Formula; Space group; Functional; V/N [Å3/atom]; observed
As3La2Pd4Zn; P-4m2; r2SCAN; 19.4; -
FeMo3NPt; P213; r2SCAN; 13.0; -
PdSbTe; P3m1; r2SCAN; 24.6; PdSbTe (P213): volume 23.27 Å³/atom (diffraction)
Bi2GeS5; C2/m; r2SCAN+rVV10; 24.4; -
Y2Zn; Pnma; r2SCAN; 25.9; -
ordered Cd0.25Mg0.75O; P-4m2; HSE06; 12.9; -
NbRu3Ta2; Cmmm; r2SCAN; 15.9; -
Cu4HfMg; F-43m; optB88-vdW; 14.4; -